Simulation summary

r²SCAN+rVV10 gives La-Zr-Y-O-N glass (cation ratio La:Zr:Y = 55:37:8, N/(N+O) = 0.39) (remark: a learned potential made the glass) a mass density of 5.833 g/cm^3, a modulus of elasticity in tension of 95.433 GPa, an average cation CN of 5.811, a bond length averaged over all bonds of 2.358 Å and an energy of formation ΔE_f of -2.826 eV per atom.

r²SCAN+rVV10 gives Cu2Ge3As2Te2 in Cmc2_1, No. 36 a ρ of 5.81 g/cm^3, a formation energy ΔE_cp relative to the most competing phases of 25 meV per atom, a cohesion energy of 3.56 eV per atom and a density of states at the Fermi energy of 0.02 per eV per atom.

r2SCAN gives glassy Co–Ta (89 at.% Co and 11 at.% Ta) (remark: a learned potential made the glass) a mass density of 10.319 g/cm^3, a mean coordination number of 12.507, a bond length averaged over all bonds of 2.554 Å and an energy of formation ΔE_f of 0.079 eV per atom.

r²SCAN+rVV10 gives Na2CdGe2S6 in Cc, No. 9 a ρ of 3.15 g/cm^3, a formation energy ΔE_cp relative to the most competing phases of -1 meV per atom and a cohesion energy of 3.55 eV per atom. In experiments on it, the density is 3.121 g/cm³ (monoclinic, calculated from X-ray cell).

r2SCAN gives Ni2Zn14Si17P31 in P2 a ρ of 3.43 g/cm^3, a formation energy ΔE_cp relative to the most competing phases of 40 meV per atom and a cohesion energy of 3.71 eV per atom.

r2SCAN predicts that SrPd2As2 in I4/mmm, No. 139 has a ρ of 7.520 g/cm^3, a nearest-neighbor distance averaged over all atoms of 2.711 Å, an a of 4.393 Å, a length of lattice vector c of 10.31 Å and a mean bond length between the Pd site and its 4 nearest neighbours of 2.555 Å. In the lab, it shows a = 4.376, c = 10.167 Å (ThCr2Si2-type, collapsed tetragonal, powder XRD).

r2SCAN predicts that cubic Co3Se4 has a ρ of 6.58 g/cm^3, a formation energy ΔE_cp relative to the most competing phases of -18 meV per atom and a cohesion energy of 3.80 eV per atom. Experiment gives Co3Se4 (Fd-3m) a density of 6.166 g/cm³ (bornhardtite, calculated from X-ray cell).

r2SCAN gives La4Sb3H3 in I-43d, No. 220 a ρ of 6.61 g/cm^3 and a cohesion energy of 4.05 eV per atom.

vdW-DF3-opt2 gives cubic perovskite BaMoO3 in Pm-3m, No. 221 a ρ of 7.12 g/cm^3, a formation energy ΔE_cp relative to the most competing phases of -43 meV per atom and a density of states at the Fermi energy of 0.38 per eV per atom. In experiments on it, the density is 7.079 g/cm³ (perovskite type, X-ray cell volume).

r²SCAN+rVV10 gives HfSiAlOx glass (Hf:Si:Al = 63:31:6) (remark: a learned potential made the glass) a mass density of 6.741 g/cm^3, a modulus of elasticity in tension of 109.200 GPa, an average cation CN of 5.390, a bond length averaged over all bonds of 1.980 Å and an energy of formation ΔE_f of -3.430 eV per atom.

r2SCAN gives glassy Fe–Ni–B (83 at.% Fe, 7 at.% Ni and 10 at.% B) (remark: a learned potential made the glass) a mass density of 7.57 g/cm^3.

r²SCAN+rVV10 predicts that MgZn2Be2Te5 in R3m, No. 160 has a ρ of 5.03 g/cm^3 and a cohesion energy of 3.10 eV per atom.